{"formula": "hcp Na", "xc": "DFT-PBEsol", "mean linear thermal expansion coefficient at 300 K [10⁻⁶/K]": 46.89, "mean Grüneisen parameter at 300 K": 1.054, "heat capacity at constant pressure at 300 K [J/(mol K)]": 25.94, "entropy at 298.15 K [J/(mol K)]": 47.37, "experiment": "Na (Im-3m): linear thermal expansion coefficient = 71 10⁻⁶/K (253 to 373 K), heat capacity = 28.3 J/(mol K) (298 K); Na (bcc, Im-3m): Grüneisen parameter = 1.25, standard entropy = 51.3 J/(mol K) (298 K)"}
{"formula": "B1 InN", "xc": "PET-OMAD-S (machine-learned potential)", "mean linear thermal expansion coefficient at 300 K [10⁻⁶/K]": 12.84, "mean Grüneisen parameter at 300 K": 2.358, "heat capacity at constant pressure at 300 K [J/(mol K)]": 43.72, "entropy at 298.15 K [J/(mol K)]": 48.36, "experiment": "InN (P63mc): heat capacity = 38.64 J/(mol K) (297 K, differential scanning calorimetry), standard entropy = 10.4 cal/(mol K) (298.15 K); InN (wurtzite, P63mc): linear thermal expansion coefficient = 3.8 10⁻⁶/K (298 K)"}
{"formula": "rock-salt CaS", "xc": "DFT-PBEsol", "mean linear thermal expansion coefficient at 300 K [10⁻⁶/K]": 13.41, "mean Grüneisen parameter at 300 K": 1.457, "heat capacity at constant pressure at 300 K [J/(mol K)]": 46.78, "entropy at 298.15 K [J/(mol K)]": 55.70, "experiment": "linear thermal expansion coefficient = 14.7 10⁻⁶/K (273 to 1123 K), heat capacity = 47.4 J/(mol K) (single crystal, 298 K), standard entropy = 56.5 J/(mol K) (B1, 298 K)"}
{"formula": "fcc Li", "xc": "PET-OMAD-S (machine-learned potential)", "mean linear thermal expansion coefficient at 300 K [10⁻⁶/K]": 38.70, "mean Grüneisen parameter at 300 K": 0.840, "heat capacity at constant pressure at 300 K [J/(mol K)]": 23.26, "entropy at 298.15 K [J/(mol K)]": 26.49, "experiment": "Li (Im-3m): linear thermal expansion coefficient = 46 10⁻⁶/K (293 K, recommended value), Grüneisen parameter = 0.95 (295 K, from measured thermal expansion and compressibility), heat capacity = 23.6 J/(mol K) (298.15 K); Li (bcc, Im-3m): standard entropy = 29.12 J/(mol K) (298 K)"}
{"formula": "Na2HF", "sg": "P4/mmm", "xc": "DFT-PBE", "mean linear thermal expansion coefficient at 300 K [10⁻⁶/K]": 36.62, "mean Grüneisen parameter at 300 K": 1.498, "heat capacity at constant pressure at 300 K [J/(mol K)]": 83.16, "entropy at 298.15 K [J/(mol K)]": 93.72}
{"formula": "Mg2TiSiO6", "sg": "R3", "xc": "PET-OMAD-S (machine-learned potential)", "mean linear thermal expansion coefficient at 300 K [10⁻⁶/K]": 7.289, "mean Grüneisen parameter at 300 K": 1.270, "heat capacity at constant pressure at 300 K [J/(mol K)]": 176.1, "entropy at 298.15 K [J/(mol K)]": 133.4}
{"formula": "rock-salt CaSe", "case": "at 4 GPa", "xc": "PET-OMAD-S (machine-learned potential)", "mean linear thermal expansion coefficient at 300 K [10⁻⁶/K]": 11.35, "mean Grüneisen parameter at 300 K": 1.381, "heat capacity at constant pressure at 300 K [J/(mol K)]": 47.74, "entropy at 298.15 K [J/(mol K)]": 65.88, "experiment": "CaSe (Fm-3m) at ambient pressure: heat capacity = 11.5 cal/(mol K) (298.15 K), standard entropy = 69.1 J/(mol K) (298 K)"}
{"formula": "rock-salt SrSe", "sg": "Fm-3m", "xc": "PET-OMAD-S (machine-learned potential)", "mean linear thermal expansion coefficient at 300 K [10⁻⁶/K]": 18.04, "mean Grüneisen parameter at 300 K": 1.671, "heat capacity at constant pressure at 300 K [J/(mol K)]": 49.86, "entropy at 298.15 K [J/(mol K)]": 82.16}